Calculated properties

C₂₂H₈S₆ [P1̄], pressurized to 0.5 GPa | HSE06+D3 | volume 12 Å³ per atom [observed: C22H8S6 (P-1) at ambient pressure: volume = 12.17 Å³/atom (298 K, diffraction)]
Ni₅ZnSe [P4/mmm] | r²SCAN | volume 12 Å³ per atom
trigonal K₂GeF₆ | SevenNet-0 (machine-learned potential) | volume 15 Å³ per atom [observed: volume = 14.13 Å³/atom (diffraction)]
C₁₁H₂₄Cl₆Tl₂Te₂ [P1̄] | r²SCAN+D3(BJ) | volume 14 Å³ per atom
tetragonal YOF | LDA | volume 13 Å³ per atom [observed: YOF (R-3m): volume = 13.10 Å³/atom (diffraction)]
Al(SO₄)(OH) [C2/c] | r²SCAN | volume 10 Å³ per atom
Ag₂Pd(NO₂)₄ [P2₁/c] | r²SCAN | volume 13 Å³ per atom
Fe₃NbO₆ [Cc] | r²SCAN | volume 11 Å³ per atom